- K2Pt(CO3)2 (space group C2/m): r2SCAN meta-GGA m*_h,b 1.1 mₑ
- Sr2InNbO6 (space group C2/m, monoclinic): r2SCAN meta-GGA m_h* (3° from c) 1.9 mₑ, m*_h,b 2.1 mₑ, effective mass of holes at 3° to the bc-plane normal 5.3 mₑ
- Na4(BrO3)(ClO3)3 (space group R3, rhombohedral): HSE06 hybrid DFT computed E_g^dir 6.80 eV, bandgap calculated with spin–orbit coupling (SOC) 6.71 eV
- chalcopyrite silver indium selenide: HSE06 hybrid DFT computed E_g 0.92 eV; vs observed: band gap = 1.18 eV
- NaLi2Bi3S6 (space group C2/m, monoclinic): r2SCAN meta-GGA Bi 6s orbital occupancy per atom 2.0, VBM-referenced center of mass of the occupied Bi 6s partial DOS -9.76 eV, Bi 6p orbital occupancy per atom 2.1, S 3p orbital occupancy per atom 4.9, VBM-referenced center of mass of the occupied S 3p partial DOS -2.08 eV
- Na6VH8 (space group Fm-3m): r2SCAN meta-GGA C11 51.2 GPa, C12 15.3 GPa, C44 21.7 GPa
- SrAuZn2Sn (space group I4mm, tetragonal): DFT (PBEsol) lowest Γ-point phonon frequency excluding acoustic modes (imaginary reported as negative) 38.22 1/cm
- hexagonal CuS(0001) with a hexagonal Hf(0001) overlayer: r2SCAN+rVV10 work of separation W_sep 3.21 J m⁻², minimum interfacial distance 2.44 Å, work function difference (film minus the substrate) -1.11 eV
- film of Al3Sc(111) on Na2O(111): r2SCAN+rVV10 with HSE06 band edges Schottky barrier Φ_n 1.84 eV
- Ti3SiC2 (space group P63/mmc): HSEsol C33 412 GPa, C44 180 GPa, C66 162 GPa
- Ca2SnO4 (space group Pbam): r2SCAN meta-GGA avg. Bader charge (Ca) 1.57 e, avg. Bader charge (Sn) 2.49 e, avg. Bader charge (O) -1.41 e
- Nb15CrMn16 (space group Fm-3m, cubic), without spin polarization: r2SCAN meta-GGA E_f 0.07 eV/atom
- orthorhombic CsO(011)/tetragonal MgSiAs2(100): r2SCAN+rVV10 with HSE06 band edges valence-band offset (film minus the substrate) 0.14 eV, conduction-band offset (film minus the substrate) 1.61 eV
- titanium dioxide (space group Pnma, orthorhombic): r2SCAN meta-GGA mass density 4.533 g/cc, mean nearest-neighbour distance 1.910 Å, cell parameter a 9.976 Å, b 3.230 Å, c-axis lattice parameter 3.631 Å, average of the 7 shortest interatomic distances from the Ti site 2.037 Å; vs observed: density = 3.87 g/cm³ (TiO2-R (ramsdellite)), a = 9.459, b = 2.958, c = 4.902 Å (diffraction, on the paper's own axes)
- Mg3Sn(CO3)4 (space group R32, rhombohedral): r2SCAN meta-GGA (remark: signs depend on the cell's orientation) second-harmonic generation coefficient d11 2.50 pm/V
- Cs4AuHF2 (space group P2/m, monoclinic): r2SCAN+rVV10 mean atomic volume 32.0 Å³ per atom